First-principles data

PET-OMat-S (machine-learned potential) run on Ti2Co (No. 139) finished: volume per atom = 14.3 Å^3/atom [experimental value: Ti2Co (Fd-3m): volume 12.70 Å³/atom (diffraction)]
r2SCAN run on HfPd5Pt6 (No. 10) finished: incompressibility = 225 GPa
r²SCAN+rVV10 run on PtC2N2H8Cl2 (No. 2) finished: conduction-band effective mass = 2.80 m0
r²SCAN + SOC run on C3H4AgN3 (No. 33), p-type conduction finished: thermoelectric power (TEP) at 600 K with doping of 1e+18 per cubic centimetre = 765 μV K⁻¹, thermoelectric power (TEP) at 600 K with doping of 1e+19 per cubic centimetre = 567 μV K⁻¹, thermoelectric power (TEP) at 600 K with doping of 1e+20 per cubic centimetre = 368 μV K⁻¹, thermoelectric power (TEP) at 600 K with doping of 1e+21 per cubic centimetre = 167 μV K⁻¹
r²SCAN+U run on Cr2SnGeO8 (No. 12) finished: 11 component of the elastic stiffness tensor in Voigt notation = 431 GPa, 12 component of the elastic stiffness tensor in Voigt notation = 0.2 GPa, 13 component of the elastic stiffness tensor in Voigt notation = 157 GPa, 22 component of the elastic stiffness tensor in Voigt notation = 469 GPa, 23 component of the elastic stiffness tensor in Voigt notation = 158 GPa, 33 component of the elastic stiffness tensor in Voigt notation = 513 GPa
r²SCAN+U run on YMnAlO5 (No. 55), at 600 K finished: 100 × F_cubic/F_harmonic at classical thermal displacements = 18, percent of heat-carrying phonon scattering due to four-phonon processes = 5, coherences' conductivity κ_C as a percentage of total lattice thermal conductivity = 13
r²SCAN+U+rVV10 run on CsFeBr4 (No. 62) finished: hole mass along the b-axis = 0.62 m0, m_h* along a = 7.1 m0
r²SCAN+U+rVV10 shifted to the HSE06 gap run on Rb2MnHCl6 (No. 139) finished: long-wavelength index of refraction = 1.85, ε_inf = 3.43, optical constant n at 589 nm = 1.96, birefringence Δn at long wavelengths = 0.087, birefringence (λ = 589 nm) = 0.184, direct absorption onset at α = 1 μm⁻¹ = 2.65 eV
MS-PBEl run on Rh7Zn (No. 225) finished: computed bandgap energy = 0.00 eV
HSE06 run on V2PdCu (No. 123), +3% shear strain between [001] and [110] finished: computed bandgap energy = 0.00 eV
r²SCAN+rVV10 run on Ba2La2Se5 (Cmce) finished: electron effective mass along the c axis = 0.59 m0, electron effective mass along the b axis = 0.66 m0, electron effective mass along a = 5.8 m0
r2SCAN run on FeNiSb6 (No. 12) finished: ΔE_f = -0.08 eV/atom
r2SCAN run on ZnPdO3 (No. 148) finished: incompressibility = 184 GPa
PBEsol run on Zn5HgSe3Te3 (P3m1), at 0.5 GPa finished: m_h* (harmonic average over directions) = 0.148 m0, median photon energy of the optical transitions = 4.285 eV
r2SCAN run on MgZnO2 (R-3m) finished: average self-force constant of Mg = 179 N/m, average self-force constant of Zn = 141 N/m, average self-force constant of O = 170 N/m
HSE06 run on VNbO4 (No. 12), (110) surface, 3.7 Å film finished: surface ionisation energy = 6.43 eV